Simulation summary

NbCuO₃ (space group C2/m), Hᵢ
functional: r²SCAN with HSE06 band edges
emission width at 300 K (hole capture at charge 0): 0.40 eV

Mn₂V (space group P3̄m1)
functional: DFT (r2SCAN)
formation energy: -0.09 eV per atom

CaAu2 (space group P6/mmm)
functional: DFT-PBEsol
volume: 21.7 Å³ per atom
expt.: CaAu2 (Imma): volume 21.88 Å³/atom (diffraction)

Hf3Ag5 (space group P4/mmm)
functional: DFT (r2SCAN)
electrons per atom (filled shells, Hf 5d): 3.1
band centre from the Fermi level (filled shells, Hf 5d): -1.57 eV
electrons per atom (filled shells, Ag 4d): 9.8
band centre from the Fermi level (filled shells, Ag 4d): -4.99 eV